CuTl$_{2}$PSe$_{4}$ [I$\bar{4}$, no. 82] by HSE06 → calculated least direct gap 1.71 eV, calculated band gap with spin-orbit coupling 1.40 eV, calculated least direct gap with spin-orbit coupling 1.60 eV
Sr$_{2}$AgP$_{2}$O$_{8}$ [C2/m, no. 12] by HSE06 → calculated least direct gap 2.32 eV
ScCuBaTeS$_{2}$ [Cmcm, no. 63] by HSE06 → calculated least direct gap 1.06 eV, calculated band gap with spin-orbit coupling 0.90 eV, calculated least direct gap with spin-orbit coupling 0.98 eV
ZrLi$_{2}$K$_{2}$O$_{4}$ [C2/m, no. 12] by HSE06 → calculated least direct gap 5.42 eV, calculated band gap with spin-orbit coupling 5.33 eV
SnGeO$_{3}$ [P2$_{1}$/c, no. 14] by HSE06 → calculated least direct gap 2.97 eV, calculated band gap with spin-orbit coupling 2.85 eV, calculated least direct gap with spin-orbit coupling 2.96 eV
Al$_{2}$Ga$_{2}$Fe$_{2}$Ba$_{3}$O$_{12}$ [P2$_{1}$, no. 4] by HSE06 → calculated least direct gap 4.74 eV
CsUO$_{5}$SeCl [P2$_{1}$/c, no. 14] by HSE06 → calculated least direct gap 4.10 eV, calculated band gap with spin-orbit coupling 3.85 eV, calculated least direct gap with spin-orbit coupling 3.88 eV
GaIn$_{2}$MnO$_{6}$ [P1, no. 1] by HSE06 → calculated least direct gap 2.89 eV
GaLi$_{5}$S$_{4}$ [P2$_{1}$/m, no. 11] by r2SCANh → calculated least direct gap 4.31 eV, density 2.31 g/cm³, energy above competing phases 16 meV/atom
high-temperature YBO$_{3}$ [C2/c, no. 15] by HSE06 → calculated least direct gap 6.95 eV
Ca2SiTe4 [Pnma] by HSE06 → calculated least direct gap 2.20 eV, calculated band gap with spin-orbit coupling 1.89 eV, calculated least direct gap with spin-orbit coupling 1.92 eV
C$_{26}$H$_{24}$Cl$_{2}$N$_{8}$NiO$_{10}$S$_{2}$ [P$\bar{1}$, no. 2] by HSE06 → calculated least direct gap 3.53 eV
InFe$_{2}$AgTe$_{4}$ [I$\bar{4}$2m, no. 121] by HSE06 → calculated least direct gap 2.01 eV
CoNi$_{3}$O$_{4}$ [I4/mmm, no. 139] by HSE06 → calculated least direct gap 3.99 eV, density 6.73 g/cm³, energy above competing phases 13 meV/atom
CaHAt [P4/nmm] by HSE06 → calculated least direct gap 4.01 eV, calculated band gap with spin-orbit coupling 2.80 eV, calculated least direct gap with spin-orbit coupling 3.22 eV
TiCuKS$_{3}$ [P2$_{1}$/m, no. 11] by HSE06 → calculated least direct gap 1.02 eV, calculated band gap with spin-orbit coupling 0.93 eV
Fr2AmBr4 [I4/mmm] by HSE06 → calculated least direct gap 1.85 eV
SnNaRbTe$_{5}$ [I4/mcm, no. 140] by HSE06 → calculated least direct gap 0.95 eV
AuLaO$_{2}$ [R$\bar{3}$m, no. 166] by HSE06 → calculated least direct gap 3.82 eV, calculated band gap with spin-orbit coupling 3.44 eV, calculated least direct gap with spin-orbit coupling 3.45 eV
ZnCdSe$_{2}$ [P$\bar{4}$m2, no. 115] by HSE06 → calculated least direct gap 1.80 eV; vs observed: ZnCdSe2 (alloy, F-43m): band gap = 2.1 eV (experimental value quoted from Adachi's 2009 compilation)
scheelite-type KTcO4 [I41/a] by HSE06 → calculated least direct gap 4.77 eV
SnSr$_{3}$O$_{4}$ [R3m, no. 160] by r2SCAN → calculated least direct gap 2.71 eV
Na3LuCl6 [R-3] by r2SCAN+rVV10 → calculated least direct gap 6.20 eV
orthorhombic PdS$_{2}$, single point on the r2SCAN geometry by LC-ωPBE → calculated least direct gap 6.86 eV
C10H18MnN2O8 [P21/c] by HSE06 → calculated least direct gap 3.97 eV
Gd$_{4}$NCl$_{5}$ [C2/m, no. 12] by HSE06 → calculated least direct gap 0.48 eV
C$_{13}$H$_{13}$F$_{2}$IN$_{2}$ [P$\bar{1}$, no. 2] by HSE06 → calculated least direct gap 4.21 eV, calculated band gap with spin-orbit coupling 4.20 eV, calculated least direct gap with spin-orbit coupling 4.21 eV
SbTeI [C2/m, no. 12], geometry from r2SCAN plus rVV10 nonlocal correlation by G₀W₀@r2SCAN, plus r2SCAN's shift by spin-orbit coupling → calculated least direct gap 1.60 eV
Ba3Cu2Al2F16 [P21] by r2SCAN → calculated least direct gap 1.70 eV
IrF$_{4}$ [P2$_{1}$2$_{1}$2$_{1}$, no. 19] by r2SCAN → calculated least direct gap 0.63 eV
C$_{15}$H$_{12}$FN$_{3}$O$_{2}$ [P$\bar{1}$, no. 2] by HSE06 → calculated least direct gap 3.66 eV, calculated band gap with spin-orbit coupling 3.63 eV
SiSe$_{2}$ [I$\bar{4}$2d, no. 122] by HSE06 → calculated least direct gap 3.53 eV, density 3.87 g/cm³, energy above competing phases 39 meV/atom; vs observed: SiSe2 (phase not stated): density = 3.665 g/cm³